composition & method & ordered moment [μB] \\
\hline
Ca3Co2O6 (R-3c, trigonal, for Co) & experiment & 5.25 \\
ErMn6Sn6 (P6/mmm, hexagonal, ferrimagnetic, for Mn, 5 K) & experiment & 2.335 \\
CaCr2O4 (Pnma, powder, for Cr, 1.5 K) & experiment & 2.88 \\
TbZrSb (I4/mmm, powder, for Tb, 2 K) & experiment & 5.6 \\
USnRh (P-62m, for U) & experiment & 2.1 \\
ErSb (Fm-3m, at a low temperature, by neutron diffraction, for Er) & experiment & 7 \\
Eu2MnSi2O7 (P-421m, powder, for Mn, 3 K) & experiment & 5 \\